Simulation summary

Task: estimate the DFT (r2SCAN) result for hexagonal TiTa₄S₈ (space group P6₃/mmc, no. 194).
Answer: magnetization M 0.00 Bohr magnetons per atom

Task: estimate the r²SCAN+rVV10 result for monoclinic Ba₃La₄Te₈ (space group C2/m, no. 12).
Answer: average Bader volume of Ba 27.9 Å³, average Bader volume of La 25.5 Å³ and average Bader volume of Te 50.7 Å³

Task: estimate the DFT (PBEsol) result for tetragonal Ba₂MgS₂Br₂ (space group I4/mmm, no. 139) ((100) in-plane biaxial strain of -2%).
Answer: wavenumber of the lowest-lying optical phonon at the Brillouin zone centre (negative if imaginary) 49.10 cm⁻¹, mean electronic dielectric constant ε∞ 4.533 and polarization-averaged long-wavelength refractive index 2.129

Q: What does r²SCAN+rVV10 give for tetragonal Ca₄PbPo₅ (space group I4/mmm, no. 139)?
A: The E above hull is 8 meV/atom, the E_coh per atom is 3.78 eV atom⁻¹, the ρ_calc is 6.73 g cm⁻³ and the ΔHf (incl. SOC) is -1.245 eV atom⁻¹.

Q: What does DFT (r2SCAN) give for tetragonal CrMnAu₂ (space group I-4m2, no. 119)?
A: The theoretical SOC-corrected band gap is 0.00 eV.

Q: What does r²SCAN+U give for triclinic Ba₂Fe(BO₃)₂ (space group P-1, no. 2) (remark: without LO-TO splitting)?
A: The highest optical phonon frequency at Γ is 1234 cm⁻¹.

Q: What does r²SCAN+U give for tetragonal K₂PuTa₂O₇ (space group I4/mmm, no. 139)?
A: The theoretical SOC-corrected band gap is 0.00 eV.

Q: What does r²SCAN+rVV10 give for the orthorhombic MoP₂(010)/orthorhombic CaSc₂O₄(101) interface?
A: The shortest interatomic distance across the interface is 2.05 angstrom and the interface dipole barrier is 1.77 eV.

Q: What does hybrid DFT (HSE06) give for Zn2PI (space group I-42d)?
A: The theoretical energy gap is 2.90 eV.

Q: What does DFT (r2SCAN) give for orthorhombic Sr₅Ca (space group Pmmn, no. 59)?
A: The formation energy from the elements is 0.01 eV atom⁻¹.

Task: estimate the r²SCAN+U result for double perovskite Ba₂NiMoO₆ (space group Fm-3m, no. 225).
Answer: max. atomic-sphere spin moment ms 1.72 Bohr magnetons
Experiment gives it an ordered moment of 2.04 μB (for Ni, by neutron diffraction, on a powder).

Q: What does r²SCAN+rVV10 give for trigonal In₄Bi (space group P-3m1, no. 164)?
A: The volume is 27.2 Å³/atom.

Task: estimate the DFT (r2SCAN) result for tetragonal Fe₃CoAl₄ (space group I4/mmm, no. 139).
Answer: bulk modulus B 133 GPa

Q: What does r²SCAN+U give for monoclinic SrNiP₂O₇ (space group P2₁/c, no. 14)?
A: The electron effective mass is 9.70 m_e.

Task: estimate the DFT (r2SCAN) result for tetragonal Nb₂Ru₅CuB₂ (space group P4/mbm, no. 127).
Answer: formation energy from the elements -0.36 eV atom⁻¹

Task: estimate the DFT (r2SCAN) result for tetragonal Mn₂RhAuN (space group P4/mmm, no. 123).
Answer: theoretical energy gap 0.00 eV

Q: What does DFT (r2SCAN) give for MnPaSe3 (space group Cmcm)?
A: The me* along c is 4.8 m_e, the electron effective mass along a is 14 m_e and the conduction-band effective mass along b is 47 m_e.

Task: estimate the DFT (PBEsol) result for trigonal NaRhS₂ (space group P-3m1, no. 164) (+2% axial strain along [11-20] at fixed cross-section).
Answer: E_strain 3.314 meV/atom and σ (uniaxial, tension positive) 3.003 GPa

Task: estimate the DFT (r2SCAN) result for YAgSn (space group P63mc).
Answer: volume 23.8 Å³/atom

Q: What does hybrid DFT (HSE06) give for an antimony-on-indium antisite defect in wurtzite InSb (space group P6₃mc, no. 186) (remark: further charges may be stable)?
A: The (2+/+) charge transition level above the VBM is 0.22 eV and the (2+/+) charge transition level below the CBM is 0.15 eV.

Task: estimate the DFT (r2SCAN) result for ZrNiZn2 (space group Pmmn).
Answer: EFG Vzz (Zr) -5.04 ×10²¹ V/m², EFG asymmetry parameter η at the Zr site 0.68, Zr NQCC (absolute value) 21.5 MHz, highest ν_NQR(Zr) 5.98 MHz, EFG Vzz (Ni) -0.72 ×10²¹ V/m² and EFG asymmetry parameter η at the Ni site 0.22

Task: estimate the DFT (r2SCAN) result for NiRh2Pd (space group P4/mmm).
Answer: mean Bader effective charge QB of Ni 0.23 e, mean Bader effective charge QB of Rh -0.08 e and mean Bader effective charge QB of Pd -0.07 e

Q: What does DFT (r2SCAN) give for V5NiPt4 (space group P4/mmm)?
A: The DOS at EF with SOC is 0.71 per eV per atom and the cohesive energy with SOC is 5.36 eV atom⁻¹.

Q: What does DFT (r2SCAN) give for the (10-11) surface plane of trigonal Pd₂₅Ge₉ (space group P-3, no. 147) (outermost layer 2 Pd (out of 3 Pd), subsurface Pd and, on the other side, outermost layer Pd (out of 3 Pd), subsurface Pd)?
A: The γ_avg is 1.46 J/m^2 and the half the trace of the mean surface stress tensor (tensile positive) is 1.8 N/m.